Calculated properties

[DFT-r2SCAN] MgTi4S8 [R-3m]: energy above the ground-state hull = 28 meV per atom, cohesive energy E_c = 4.95 eV per atom, DOS at E_F = 0.40 per eV per atom, bare linear specific-heat coefficient γ_b = 12.2 mJ/(mol K²), ρ = 3.19 g cm⁻³
[PBEsol+DMFT] Al5NiCo [R3m]: Sommerfeld coefficient = 13.125 mJ/(mol K²)
[DFT-r2SCAN] Ru2AmBiO7 [Imma]: energy above the ground-state hull = 9 meV per atom, cohesive energy E_c = 5.06 eV per atom, DOS at E_F = 0.29 per eV per atom, bare linear specific-heat coefficient γ_b = 7.6 mJ/(mol K²), ρ = 9.26 g cm⁻³, DFT+SOC formation energy = -1.669 eV per atom
[r2SCAN+rVV10] Ag5Br2Cl5 [P-1]: energy above the ground-state hull = 10 meV per atom, cohesive energy E_c = 2.68 eV per atom, DOS at E_F = 0.36 per eV per atom, bare linear specific-heat coefficient γ_b = 10.2 mJ/(mol K²), ρ = 5.39 g cm⁻³
[DFT-r2SCAN] Ir2EuLaB2N2 [P4mm]: energy above the ground-state hull = 0.0 meV per atom, cohesive energy E_c = 6.45 eV per atom, DOS at E_F = 0.59 per eV per atom, bare linear specific-heat coefficient γ_b = 11.12 mJ/(mol K²), ρ = 10.78 g cm⁻³, DFT+SOC formation energy = -1.155 eV per atom
[DFT-r2SCAN] ThCo2Si2 [I4/mmm]: energy above the ground-state hull = 0.0 meV per atom, cohesive energy E_c = 5.69 eV per atom, DOS at E_F = 0.52 per eV per atom, bare linear specific-heat coefficient γ_b = 6.15 mJ/(mol K²), ρ = 8.62 g cm⁻³, DFT+SOC formation energy = -0.745 eV per atom
[PBEsol+DMFT] MnP-type nickel monosilicide (NiSi): Sommerfeld coefficient = 1.178 mJ/(mol K²) [experiment: Sommerfeld coefficient 1.73 mJ/(mol K²)]
[r2SCAN+rVV10] CuTl2Br3Cl [Immm]: energy above the ground-state hull = 21 meV per atom, cohesive energy E_c = 2.88 eV per atom, DOS at E_F = 0.15 per eV per atom, bare linear specific-heat coefficient γ_b = 2.45 mJ/(mol K²), ρ = 6.29 g cm⁻³, DFT+SOC formation energy = -0.741 eV per atom
[DFT-r2SCAN] chalcopyrite zinc germanium arsenide (ZnGeAs2): mean atomic volume V_at (T = 300 K) = 22.70 Å^3/atom, theoretical density at a temperature of 300 K = 5.26 g cm⁻³, static bulk modulus B_0 = 70 GPa, bulk modulus (0 K) = 69 GPa, bulk modulus (300 K) = 68 GPa, heat capacity C_p at 300 K = 93.6 J/(mol K) [experiment: volume 22.40 Å³/atom (diffraction), density 5.26 g/cm³ (298 K, pycnometry)]
[DFT-r2SCAN] Mn2Ti4Si5 [Ibam]: energy above the ground-state hull = 14 meV per atom, cohesive energy E_c = 5.08 eV per atom, DOS at E_F = 0.36 per eV per atom, bare linear specific-heat coefficient γ_b = 9.5 mJ/(mol K²), ρ = 4.84 g cm⁻³
[DFT-r2SCAN] AlCu7Y2 [P-4m2]: energy above the ground-state hull = 82 meV per atom, cohesive energy E_c = 4.11 eV per atom, DOS at E_F = 0.50 per eV per atom, bare linear specific-heat coefficient γ_b = 11.8 mJ/(mol K²), ρ = 6.77 g cm⁻³
[DFT-r2SCAN] GaCo2Y [Pmma]: energy above the ground-state hull = 38 meV per atom, cohesive energy E_c = 4.45 eV per atom, DOS at E_F = 0.62 per eV per atom, bare linear specific-heat coefficient γ_b = 5.80 mJ/(mol K²), ρ = 6.96 g cm⁻³
[PBEsol+DMFT] dimolybdenum nitride (Mo2N) [P6_3/mmc]: Sommerfeld coefficient = 7.092 mJ/(mol K²)
[DFT-r2SCAN] GaAgMg [P-62m]: energy above the ground-state hull = 0.0 meV per atom, cohesive energy E_c = 2.63 eV per atom, DOS at E_F = 0.27 per eV per atom, bare linear specific-heat coefficient γ_b = 1.89 mJ/(mol K²), ρ = 6.32 g cm⁻³
[DFT-r2SCAN] Pt8Y2As [Amm2]: energy above the ground-state hull = 24 meV per atom, cohesive energy E_c = 5.99 eV per atom, DOS at E_F = 0.40 per eV per atom, bare linear specific-heat coefficient γ_b = 10.4 mJ/(mol K²), ρ = 14.86 g cm⁻³, DFT+SOC formation energy = -0.822 eV per atom
[DFT-r2SCAN] ordered YIn0.75Al0.25 [P4/mmm]: energy above the ground-state hull = 47 meV per atom, cohesive energy E_c = 3.97 eV per atom, DOS at E_F = 0.42 per eV per atom, bare linear specific-heat coefficient γ_b = 2.00 mJ/(mol K²), ρ = 5.87 g cm⁻³
[DFT-r2SCAN] NiCo3Mn4 [I4/mmm]: energy above the ground-state hull = 48 meV per atom, cohesive energy E_c = 4.15 eV per atom, DOS at E_F = 0.78 per eV per atom, bare linear specific-heat coefficient γ_b = 14.72 mJ/(mol K²), ρ = 8.07 g cm⁻³
[DFT-r2SCAN] Ga3ZnTi12 [P4/mmm]: energy above the ground-state hull = 10 meV per atom, cohesive energy E_c = 4.42 eV per atom, DOS at E_F = 0.89 per eV per atom, bare linear specific-heat coefficient γ_b = 33.8 mJ/(mol K²), ρ = 5.45 g cm⁻³
[DFT-PBEsol] TaSi2C3 [P3m1]: lowest Γ-point phonon frequency excluding acoustic modes (imaginary reported as negative) = 83.44 cm^-1, mean coefficient of linear thermal expansion at T = 300 K = 2.241 ppm/K, average Grüneisen parameter at 300 K = 0.617, isobaric heat capacity C_p at T = 300 K = 97.44 J/(mol K), entropy at 298.15 K = 85.92 J/(mol K)
[PET-OMAD-S (machine-learned potential)] rock-salt BaSe [Fm-3m]: mean coefficient of linear thermal expansion at T = 300 K = 14.99 ppm/K, average Grüneisen parameter at 300 K = 1.511, isobaric heat capacity C_p at T = 300 K = 50.00 J/(mol K), entropy at 298.15 K = 93.38 J/(mol K) [experiment: standard entropy 89.6 J/(mol K) (298 K)]
[DFT-r2SCAN] a-Co57Ni27Y16 (remark: a learned potential made the glass): S_vib at T = 300 K = 3.98 k_B per atom, zero-point energy = 32.1 meV per atom
[r2SCAN+rVV10] NiNTe [P21/c]: energy above the ground-state hull = 102 meV per atom, cohesive energy E_c = 4.12 eV per atom, DOS at E_F = 0.46 per eV per atom, bare linear specific-heat coefficient γ_b = 3.21 mJ/(mol K²), ρ = 5.07 g cm⁻³, DFT+SOC formation energy = -0.048 eV per atom
[DFT-r2SCAN] ReGd2O5 [P4/n]: 50 K vibrational entropy = 15.2 J/(mol K), 100 K vibrational entropy = 51.2 J/(mol K), 200 K vibrational entropy = 121.6 J/(mol K), 298 K vibrational entropy = 180.0 J/(mol K), 600 K vibrational entropy = 302.4 J/(mol K), 1000 K vibrational entropy = 400.8 J/(mol K)
[PBEsol+DMFT] CuNiLaSi2 [I-4m2]: Sommerfeld coefficient = 5.200 mJ/(mol K²)